{"compound": "Rh7Te", "space_group": "Fm-3m", "method": "DFT (r2SCAN)", "R(450 nm) [%]": 71, "R(550 nm) [%]": 73, "R(633 nm) [%]": 74, "R(650 nm) [%]": 74}
{"compound": "AsEuHZn", "space_group": "P3m1", "method": "DFT (r2SCAN)", "electron effective mass [m₀]": 0.32}
{"compound": "BrClSn", "space_group": "Pnma", "system": "holes", "method": "HSE06 + SOC", "maximum S²σ/τ at room temperature [×10¹⁰ W/(m K² s)]": 20, "maximum S²σ/τ at 600 K [×10¹⁰ W/(m K² s)]": 38, "maximum S²σ/τ at 900 K [×10¹⁰ W/(m K² s)]": 47}
{"compound": "Hf2NbSi8Ti", "space_group": "Pm", "system": "neutral Hf_Si center (site 1 of 8), pure-element reservoirs, 24-atom supercell", "method": "DFT (PBEsol)", "E_form [eV]": 1.64}
{"compound": "CaO(100) with a SrTe(100) overlayer, fit 2", "method": "r2SCAN+rVV10", "ideal work of separation (W_sep) [J m-2]": 0.423, "minimum distance across the interface d_min [Å]": 2.58, "potential step due to the interface dipole [eV]": 0.957}
{"compound": "Al2CoCuPt2Ti2", "space_group": "P-4m2", "method": "DFT (r2SCAN)", "largest local spin moment inside an integration sphere [μB]": 1.71}
{"compound": "HfSi2 on Si(001), with segregated Cl", "method": "r2SCAN with HSE06 band edges", "remark": "this method failed its lab check", "n-type Schottky barrier height [eV]": 0.27, "p-type Schottky barrier height [eV]": 0.85}
{"compound": "cobalt metasilicate orthopyroxene", "method": "r2SCAN+U", "antiferromagnetic ordering temperature [K]": 26, "mean-field ordering temperature [K]": 44, "paramagnetic Curie temperature θ_p [K]": 29, "magnon energy bandwidth [meV]": 13, "highest magnon speed [km/s]": 1.1, "lowest magnon velocity [km/s]": 0.69, "lab value": "CoSiO3 (phase not stated): Néel temperature = -223 °C"}
{"compound": "La4N3O", "space_group": "Pm-3m", "method": "DFT (r2SCAN)", "R(450 nm) [%]": 18, "R(550 nm) [%]": 18, "R(633 nm) [%]": 16, "R(650 nm) [%]": 15}
{"compound": "C14H28Al4B2Br14N4", "space_group": "P-1", "method": "r2SCAN+rVV10", "average Bader volume of N [Å³]": 11.3, "average Bader volume of H [Å³]": 6.8, "average Bader volume of Al [Å³]": 5.4, "average Bader volume of B [Å³]": 3.0, "average Bader volume of C [Å³]": 9.5, "average Bader volume of Br [Å³]": 42.1}
{"compound": "Ba2Cu2F12Fe", "space_group": "P-1", "system": "(010) facet, F termination above F and BaCuF", "method": "DFT (r2SCAN)", "local magnetic moment of the topmost Cu atoms [μB]": 0.89, "local magnetic moment of the topmost Fe atoms [μB]": 3.84}
{"compound": "Ag3Co3Sn2", "space_group": "P-4m2", "method": "HISS", "net magnetic moment μ [Bohr magnetons per atom]": 0.68}
{"compound": "O13P3W2", "space_group": "P-1", "system": "(01-1) facet, O termination above O (out of 3 O), WOP, O, 2 O (out of 3 O) and O", "method": "r2SCAN+U", "filled surface-state level above E_v [eV]": 0.53, "isotropic surface stress f (tensile positive) [N/m]": 0.2}
{"compound": "BaTiSi3O9", "space_group": "P-6c2", "method": "hybrid DFT (HSE06)", "theoretical E_gap [eV]": 5.08}
{"compound": "BiCo2GaS6", "space_group": "P2_1/m", "method": "DFT (r2SCAN)", "energy above the convex hull [meV atom⁻¹]": 63, "E_coh per atom [eV per atom]": 3.74, "volumetric mass density [g/cm³]": 5.24, "ΔE_f with SOC [eV per atom]": -0.479}
{"compound": "MgNSc2", "space_group": "R-3m", "system": "non-spin-polarized", "method": "DFT (r2SCAN)", "cell volume per atom [Å³/atom]": 17.7}
{"compound": "InN3Zr4", "space_group": "P6_3/mmc", "method": "DFT (r2SCAN)", "a-axis length [Å]": 3.261, "c-axis lattice parameter [Å]": 25.57}
{"compound": "Ag2Au3", "space_group": "P4/m", "method": "r2SCAN+rVV10", "ħω_p,a [eV]": 7.82, "b-axis plasma energy ħω_p [eV]": 7.82, "c-axis plasma energy ħω_p [eV]": 7.72, "maximum plasma frequency over all directions [eV]": 7.82}
{"compound": "Bi2O2S(110)/BaF2(111) heterointerface", "method": "r2SCAN+rVV10 with HSE06 band edges", "VBO (Bi2O2S relative to BaF2) [eV]": 4.08}
{"compound": "La2MnNi2", "space_group": "Immm", "method": "DFT (r2SCAN)", "cell volume per atom [Å³/atom]": 20.9}
{"compound": "Gd3NbO7", "space_group": "P-1", "system": "(-112) surface, ending in O over O and O, from the bulk band edges", "method": "hybrid DFT (HSE06)", "surface electron affinity (EA) [eV]": 2.81}
{"compound": "L12 PdCu3", "space_group": "Pm-3m", "method": "DFT (r2SCAN)", "Pd 4d partial density of states at the Fermi level per eV per Pd atom": 0.17, "Cu 3d partial density of states at the Fermi level per eV per Cu atom": 0.17}
{"compound": "GaSe3V", "space_group": "Pnma", "method": "DFT (r2SCAN)", "Ga-site V_zz [×10²¹ V/m²]": 1.07, "η_Q(Ga)": 0.42, "Ga NQCC (absolute value) [MHz]": 4.41, "highest Ga NQR frequency [MHz]": 2.27, "V-site V_zz [×10²¹ V/m²]": -7.01, "η_Q(V)": 0.24}
{"compound": "O4SSiY2", "space_group": "Pbcm", "system": "temperature: 300 K", "method": "DFT (r2SCAN)", "wavenumber below which vibrational modes carry 50% of the heat current [cm-1]": 73, "wavenumber below which vibrational modes carry 90% of the heat current [cm-1]": 233}
{"compound": "La3NaO6Ru", "space_group": "R-3c", "method": "hybrid DFT (HSE06)", "IR intensity of the strongest mode (HSE06) [km/mol per formula unit]": 1681, "volume-normalised total infrared band strength at the HSE06 level [km/mol per Å³]": 56.55, "fraction of the total IR intensity in the strongest line (HSE06) [%]": 20, "HSE06 maximum zone-center phonon frequency without the non-analytical term correction [cm-1]": 565}
{"compound": "Ag2SbSn", "space_group": "Fm-3m", "method": "MACE-MPA-0 (machine-learned potential)", "second-order elastic constant C11 [GPa]": 54.47, "second-order elastic constant C12 [GPa]": 50.87, "second-order elastic constant C13 [GPa]": 47.43, "second-order elastic constant C33 [GPa]": 58.02, "second-order elastic constant C44 [GPa]": -1.58}
{"compound": "O4Sn2Ti", "space_group": "P4_2/mbc", "method": "HSEsol", "theoretical smallest direct band-gap energy E_g,dir [eV]": 1.92, "bandgap calculated with spin–orbit coupling (SOC) [eV]": 1.88, "volumetric mass density [g/cm³]": 5.56, "energy relative to the most stable decomposition products [meV atom⁻¹]": 45, "lab value": "band gap = 1.5 eV (powder, surface photovoltage spectroscopy), optical gap = 1.5 eV (roughly, the onset of the photovoltage, at an unstated temperature, by surface photovoltage spectroscopy, on a powder)"}
{"compound": "K2Zn(H2P2O7)2·2H2O", "space_group": "P-1", "method": "DFT (r2SCAN)", "energy above the convex hull [meV atom⁻¹]": 0.0, "E_coh per atom [eV per atom]": 4.48, "volumetric mass density [g/cm³]": 2.48}
{"compound": "film of AuSc on SiO2", "method": "r2SCAN with HSE06 band edges", "remark": "a learned potential made the glass; doubtful", "p-type Schottky barrier height [eV]": 5.771}
{"compound": "CuIn4Sc5", "space_group": "P4/mmm", "method": "DFT (r2SCAN)", "Cu-site V_zz [×10²¹ V/m²]": 2.83, "η_Q(Cu)": 0.00, "Cu NQCC (absolute value) [MHz]": 15.0, "highest Cu NQR frequency [MHz]": 7.52}
{"compound": "Hf2PtSi2", "space_group": "P4/mbm", "method": "DFT (PBEsol)", "remark": "without LO-TO splitting", "highest-frequency Γ mode without LO–TO splitting [cm-1]": 464}
{"compound": "Ge2NiTa", "space_group": "P4/mmm", "method": "HISS", "lowest zone-centre optic mode frequency (negative when imaginary) [cm-1]": 84.20}